DFT results

We ran PBEsol on hexagonal yttrium disilicide and found that its density is 4.319 g/cm³, its mean distance to the nearest neighbour is 2.582 Å, its lattice constant a is 4.067 Å, its lattice constant c is 3.893 Å and its mean distance from the Si site to its 3 nearest neighbours is 2.348 Å. In experiments on YSi2 (P6/mmm), the density is 4.265 g/cm³ (hexagonal, X-ray) and a = 3.83, c = 4.14 Å (diffraction). We ran r2SCAN on Ru7B3 (P63mc) and found that its density is 10.84 g/cm³, its energy above competing phases is 72 meV/atom, its cohesive energy is 6.41 eV/atom and its states at Fermi level is 0.81 per eV per atom. In the lab, Ru7B3 (P63mc) shows a density of 10.789 g/cm³ (X-ray). When (Br2)(NH3)2 (C2/m) is calculated with r²SCAN+D4, the density is 2.54 g/cm³. We ran r²SCAN+rVV10 on titanium nitride fluoride (TiNF) (P4/nmm) and found that its density is 3.93 g/cm³, its energy above competing phases is 36 meV/atom and its cohesive energy is 6.07 eV/atom. We ran PBEsol on half-Heusler MgNiSb (F-43m) and found that its density is 6.264 g/cm³, its mean distance to the nearest neighbour is 2.603 Å, its lattice constant a is 6.010 Å and its mean distance from the Ni site to its 8 nearest neighbours is 2.603 Å. Measurements on MgNiSb (F-43m) find a = 6.04 Å. When Sr2Ca3In2N3 (Cmmm) is calculated with r²SCAN+rVV10, the density is 4.23 g/cm³, the energy above competing phases is 111 meV/atom, the cohesive energy is 3.75 eV/atom and the states at Fermi level is 0.67 per eV per atom. When BaPt (Cmcm) is calculated with r²SCAN+rVV10, the density is 9.56 g/cm³, the energy above competing phases is 44 meV/atom, the cohesive energy is 4.98 eV/atom and the states at Fermi level is 0.09 per eV per atom. When ReRhSi (Pnma) is calculated with r2SCAN, the density is 13.06 g/cm³, the energy above competing phases is 183 meV/atom, the cohesive energy is 6.26 eV/atom and the states at Fermi level is 0.38 per eV per atom. We ran PBE on Dy2MgSi2 (P4/mbm) and found that its density is 6.22 g/cm³, its energy above competing phases is -48 meV/atom and its states at Fermi level is 0.33 per eV per atom. We ran r²SCAN+U on NiMoO4 (C2/m) and found that its density is 4.64 g/cm³ and its energy above competing phases is 6 meV/atom. We ran r²SCAN+U on Fe2O3 (C2) and found that its density is 4.86 g/cm³ and its energy above competing phases is 46 meV/atom. Experimentally, Fe2O3 (hematite, R-3c) has a density of 5.25 g/cm³. We ran r2SCAN on UCo2Ge2 (I4/mmm) and found that its density is 10.39 g/cm³, its energy above competing phases is -89 meV/atom, its cohesive energy is 4.94 eV/atom and its states at Fermi level is 0.49 per eV per atom. When CuGa (C2/m) is calculated with r2SCAN, the density is 7.96 g/cm³, the energy above competing phases is 5 meV/atom, the cohesive energy is 3.47 eV/atom and the states at Fermi level is 0.23 per eV per atom. When Rb3LaBi2 (Ibam) is calculated with r²SCAN+rVV10, the density is 4.49 g/cm³, the energy above competing phases is 72 meV/atom and the cohesive energy is 2.65 eV/atom. We ran r2SCAN on CuB9N9I (P-6) and found that its density is 2.91 g/cm³, its energy above competing phases is 15 meV/atom and its cohesive energy is 6.45 eV/atom. When FeS4 (P21/c) is calculated with PBE, the density is 2.81 g/cm³, the energy above competing phases is 271 meV/atom and the cohesive energy is 3.48 eV/atom. We ran r2SCAN on Cr3GeC (Cmcm) (no spin) and found that its density is 7.26 g/cm³, its cohesive energy is 4.28 eV/atom and its states at Fermi level is 1.206 per eV per atom. When beta-NaFeO2-type zinc germanium nitride is calculated with r2SCAN, the density is 6.05 g/cm³, the energy above competing phases is -231 meV/atom and the cohesive energy is 4.04 eV/atom. We ran r2SCAN on Mo3Mn3C (Fd-3m) and found that its density is 8.52 g/cm³, its energy above competing phases is 11 meV/atom, its cohesive energy is 4.93 eV/atom and its states at Fermi level is 0.52 per eV per atom. When InSiTe3 (P-31m) is calculated with r²SCAN+rVV10, the density is 5.58 g/cm³, the energy above competing phases is -53 meV/atom and the cohesive energy is 3.29 eV/atom. When Hf6TcBi2 (P-62m) is calculated with r2SCAN, the density is 13.33 g/cm³, the cohesive energy is 5.68 eV/atom and the states at Fermi level is 0.83 per eV per atom. When BaCu2Si (P63/mmc) is calculated with r²SCAN+rVV10, the density is 5.81 g/cm³, the energy above competing phases is -10 meV/atom, the cohesive energy is 4.12 eV/atom and the states at Fermi level is 0.38 per eV per atom. When Mg4Rh3PtGa (I4mm) is calculated with r2SCAN, the density is 8.11 g/cm³, the energy above competing phases is 28 meV/atom, the cohesive energy is 4.18 eV/atom and the states at Fermi level is 0.21 per eV per atom. When RbCoF4 (P21/c) is calculated with r²SCAN+U, the density is 4.08 g/cm³ and the energy above competing phases is -35 meV/atom.